First-principles data

crystal  space group  case  method  remark  result  measured
HP2-silicon disulfide  -  chlorine-for-sulfur substitution, on the 4e position, fractional coordinates 0.41, 0.14, 0.58  hybrid DFT (HSE06)  -  trap level E_t − E_v (+/0) 2.54 eV; trap depth E_c − E_t (+/0) 1.32 eV; trap level E_t − E_v (0/-) 2.94 eV; trap depth E_c − E_t (0/-) 0.92 eV  -
Ag1 Ti5  P-6m2  -  PET-MAD-S 1.6 (machine-learned potential)  without LO-TO splitting  highest-frequency Γ mode without LO–TO splitting 253 cm^-1  -
Cu(111) on a Bi2Te2S(0001) substrate  -  -  r2SCAN+rVV10  this method failed a lab check: work of separation  interface separation energy 0.940 J m⁻²  -
Ga3 Sb3 Ti10  Fmm2  (131) surface plane  DFT (r2SCAN)  -  specific surface energy 1.74 J m⁻²  -
BeTe(001) contacted by Ni2Si  -  -  r2SCAN with HSE06 band edges  this method failed a lab check: a barrier's change between two contacts on one III–V crystal; this method failed a lab check: a barrier's change between two nitrides or other such compounds on Si or Ge  electron barrier height 2.20 eV; hole barrier height 0.212 eV  -
Co2 Ta2 Ti5 Zn1  P4/mbm  -  DFT (r2SCAN)  -  average volume per atom 15.6 Å^3/atom  -
Ta2O5 (tantalum pentoxide)  Cmmm  under 6 GPa  DFT (r2SCAN)  -  average volume per atom 13.5 Å^3/atom  Ta2O5 (Pmmm) at ambient pressure: volume = 12.73 Å³/atom (diffraction)
K1 O12 P1 S2 Sb2  P-1  (001) surface plane, terminated by O over S, 2 O, O and K  DFT (r2SCAN)  -  height of occupied surface states above the valence-band maximum (VBM) 0.13 eV; azimuthally averaged tensile surface stress 0.1 N/m  -
Ga1 K2 N4 Na2 V1  P21/c  -  DFT (r2SCAN)  with most of the surface rearranged  average surface energy of the equilibrium crystal shape 0.74 J m⁻²; percentage of total facet area from the dominant form in the equilibrium morphology 40 %; flatness of the Wulff construction 1.14; equilibrium crystal shape (ECS) elongation 1.49; sphericity of the Wulff shape 0.90; formation energy ΔE_f for a 5 nm crystallite -0.436 eV per atom  -
2H-copper aluminum oxide  P63/mmc  holes  HSE06 with spin–orbit coupling  -  thermopower at 900 K for a doping level of 1e+18 cm⁻³ 902 μV/K; thermopower at 900 K for a doping level of 1e+19 cm⁻³ 704 μV/K; thermopower at 900 K for a doping level of 1e+20 cm⁻³ 505 μV/K; thermopower at 900 K for a doping level of 1e+21 cm⁻³ 304 μV/K  -
ordered AlP0.6As0.4  Imm2  -  DFT-PBEsol  -  calculated minimum vertical band gap 1.341 eV  -
Cu4 Hf1 Ir1  F-43m  -  DFT (r2SCAN)  -  shear elastic modulus 72.4 GPa; elastic modulus 194 GPa; Poisson's coefficient ν 0.34; mass density 13.2 g/cm3; bulk modulus (K) 201 GPa; universal anisotropy index A^U 0.08  -
spinel zinc ferrite  Fd-3m  temp. 600 K  r2SCAN+U  -  phonon thermal conductivity (κ_ph) 8.7 W/(m K); lattice thermal conductivity κ_pure of isotopically pure material 8.8 W/(m K); lattice thermal conductivity at a crystallite size of 100 nm 5.1 W/(m K); phonon thermal diffusivity 2.4 mm²/s; constant-volume heat capacity 3.59 MJ/(m³ K); heat-capacity-weighted anharmonic linewidth (% of frequency) 4.3  -
zinc-blende AlAs  F-43m  on the r2SCAN structure  HISS  -  calculated smallest direct band-gap energy E_g,dir 3.34 eV  smallest direct gap = 3.14 eV (zincblende, 300 K, transmission)
Pr1 Sn3  Pm-3m  -  DFT (r2SCAN)  -  average volume of praseodymium atoms by Bader partitioning 22.0 Å³; average volume of tin atoms by Bader partitioning 29.1 Å³  -
B2 Cl1 Eu1 O4  P-1  -  DFT (r2SCAN)  -  E above hull 33 meV/atom; E_coh per atom 6.09 eV per atom; mass density 4.37 g/cm3  -
H6 Mg2 Sr1  P-31m  ε_biax = -2.25% in the (11-20) plane  hybrid DFT (HSE06)  -  frequency of the lowest Γ-point optical mode (negative values denote imaginary frequencies) 88.42 cm^-1  -
SrAgSb  P-62m  -  r2SCAN+rVV10  -  C11 80.1 GPa; C12 29.6 GPa; C13 37.9 GPa; C33 98.0 GPa; C44 39.2 GPa  -
Ta4Ni2Rh3Ir7  P-4m2  -  DFT (r2SCAN)  -  shear elastic modulus 177 GPa; elastic modulus 447 GPa  -
Y4GeSi3  Pmm2  (001) surface, ending in Y over Ge  DFT (r2SCAN)  -  work function Φ 2.39 eV  -
GeSb2Te4 (GST124)  R3m  -  r2SCAN+rVV10 and r2SCAN  -  largest longitudinal piezoelectric stress constant 0.77 C m⁻²; largest longitudinal piezoelectric charge coefficient 17.7 pC/N; maximum shear piezoelectric response d_shear 32.6 pC/N; hydrostatic charge coefficient d_h (absolute value) 10.6 pC/N; maximum longitudinal g coefficient 69.0 mV m/N; maximum piezoelectric coupling k² for the thickness mode 3.6 %  -
At2 Ca1 Cl2 Cs2  I4/mmm  -  r2SCAN+rVV10  -  principal EFG component V_zz at the Cs site 1.71 ×10²¹ V/m²; Cs quadrupolar asymmetry parameter η_Q 0.00; magnitude of e²qQ/h at the Cs site 0.142 MHz; highest pure quadrupole resonance frequency of cesium 0.030 MHz; principal EFG component V_zz at the Ca site 0.85 ×10²¹ V/m²; Ca quadrupolar asymmetry parameter η_Q 0.00  -
Mn2 Mo1 O6  P2/c  -  r2SCAN+U  -  average volume per atom 11.4 Å^3/atom  -
RbI(110) on a Zn3Mo2O9(001) substrate  -  -  r2SCAN+rVV10  -  interface separation energy 0.369 J m⁻²; shortest film–substrate distance 2.68 angstrom; interface dipole -0.752 eV  -